Within PBEsol+DMFT, tetragonal WMo₈ in I4/mmm, tetragonal is found to have a Sommerfeld parameter γ of 13.905 mJ/(mol K²).
trigonal NbPtSe₂Te₂ in P-3m1, trigonal was studied in PBEsol+DMFT, where its Sommerfeld parameter γ equals 8.376 mJ/(mol K²).
monoclinic TiTa₂Si₅Ge in C2, monoclinic was studied in PBEsol+DMFT, where its Sommerfeld parameter γ equals 5.202 mJ/(mol K²).
orthorhombic HfTi₂C₂ in Immm, orthorhombic was studied in PBEsol+DMFT, where its Sommerfeld parameter γ equals 6.680 mJ/(mol K²).
tetragonal TiCu₂Al in P4/mmm, tetragonal (P4/mmm ordering, 67% unlike pairs) was studied in PBEsol+DMFT, where its Sommerfeld parameter γ equals 8.980 mJ/(mol K²).
Within PBEsol+DMFT, CoPt2Cu2Al in Fmm2 (at 6 GPa) is found to have a Sommerfeld parameter γ of 26.922 mJ/(mol K²).
The (001) surface of Ta2Pd in Fmmm (12.8 Å film) was studied in PBEsol+DMFT, where its Sommerfeld parameter γ equals 8.073 mJ/(mol K²).
Within PBEsol+DMFT, monoclinic Cd₄Cu₂S₅O in C2/m, monoclinic (at 7.5 GPa) is found to have a Sommerfeld parameter γ of 2.52 mJ/(mol K²).
Within PBEsol+DMFT, monoclinic TiTa₂Te₄ in C2/m, monoclinic is found to have a Sommerfeld parameter γ of 23.996 mJ/(mol K²).
Within PBEsol+DMFT, B19 TiAu in Pmma, orthorhombic (+0.5% (001) biaxial strain) is found to have a Sommerfeld parameter γ of 15.826 mJ/(mol K²).
The (11-20) surface of MoCoNi in P3m1 (3.9 Å film) was studied in PBEsol+DMFT, where its Sommerfeld parameter γ equals 19.980 mJ/(mol K²).
orthorhombic W₃Mo₄ in Fmm2, orthorhombic was studied in PBEsol+DMFT, where its Sommerfeld parameter γ equals 9.660 mJ/(mol K²).
tetragonal Ti₄FeZn in P4/mmm, tetragonal was studied in PBEsol+DMFT, where its Sommerfeld parameter γ equals 10.740 mJ/(mol K²).
rhombohedral Sc₂Co₃Ir in R-3m, rhombohedral was studied in PBEsol+DMFT, where its Sommerfeld parameter γ equals 17.730 mJ/(mol K²).
orthorhombic ordered Hf₂Fe₂CuRhAl₀.₅In₁.₅ in Fmm2, orthorhombic (-1% (001) biaxial strain) was studied in PBEsol+DMFT, where its Sommerfeld parameter γ equals 23.448 mJ/(mol K²).
a (110)-oriented tetragonal Co₄Zn surface in I4/m, tetragonal (11.8 Å slab) was studied in PBEsol+DMFT, where its Sommerfeld parameter γ equals 118.55 mJ/(mol K²).
tetragonal SrCuO₂ (uniaxial [001] strain of +0.75%) was studied in PBEsol+DMFT, where its Sommerfeld parameter γ equals 2.816 mJ/(mol K²).
Within PBEsol+DMFT, oP10-FeB₄ (uniaxial [010] strain of +2%) is found to have a Sommerfeld parameter γ of 4.305 mJ/(mol K²). Measurements on unstrained FeB4 (Pnnm) find a Sommerfeld coefficient of 10.2 mJ/(mol K²) (from the specific heat).
tetragonal Sc₃Ni₂Hg in P4/mmm, tetragonal was studied in PBEsol+DMFT, where its Sommerfeld parameter γ equals 12.012 mJ/(mol K²).
cubic V₃Te in Pm-3n, cubic was studied in PBEsol+DMFT, where its Sommerfeld parameter γ equals 8.240 mJ/(mol K²).
BaMgCo5P2 in P4/mmm was studied in PBEsol+DMFT, where its Sommerfeld parameter γ equals 138.24 mJ/(mol K²).
tetragonal Pd₃Ni in I4/mmm, tetragonal was studied in PBEsol+DMFT, where its Sommerfeld parameter γ equals 27.936 mJ/(mol K²).
tetragonal SrNi₂Sb₂ in P4/nmm, tetragonal was studied in PBEsol+DMFT, where its Sommerfeld parameter γ equals 9.205 mJ/(mol K²).
Within PBEsol+DMFT, monoclinic V₈CrFe₃ in C2/m, monoclinic (in the V₈CrW₃ lattice) is found to have a Sommerfeld parameter γ of 56.81 mJ/(mol K²).
Within PBEsol+DMFT, kagome FeGe (uniaxial [1-100] strain of -1.2%) is found to have a Sommerfeld parameter γ of 49.26 mJ/(mol K²). Experiment gives FeGe (P213) a Sommerfeld coefficient of 10.6 mJ/(mol K²) (at low temperatures, from the heat capacity, on single crystals).
Within PBEsol+DMFT, monoclinic Ru₂O₃ in C2/c, monoclinic is found to have a Sommerfeld parameter γ of 11.365 mJ/(mol K²).
orthorhombic Hf₂CoP in Amm2, orthorhombic was studied in PBEsol+DMFT, where its Sommerfeld parameter γ equals 11.076 mJ/(mol K²).
monoclinic Co₅Rh₂Ni in Cm, monoclinic was studied in PBEsol+DMFT, where its Sommerfeld parameter γ equals 97.36 mJ/(mol K²).
tetragonal LaRu₂Al₂B in P4/mmm, tetragonal was studied in PBEsol+DMFT, where its Sommerfeld parameter γ equals 5.694 mJ/(mol K²).
rhombohedral CrMo₃Ru₂ in R-3m, rhombohedral (-2.4% (11-20) biaxial strain) was studied in PBEsol+DMFT, where its Sommerfeld parameter γ equals 8.106 mJ/(mol K²).
Ga4Fe4C in I4/mmm was studied in PBEsol+DMFT, where its Sommerfeld parameter γ equals 44.154 mJ/(mol K²).
tetragonal MnNiZn₆ in I4/mmm, tetragonal (at 12 GPa) was studied in PBEsol+DMFT, where its Sommerfeld parameter γ equals 9.080 mJ/(mol K²).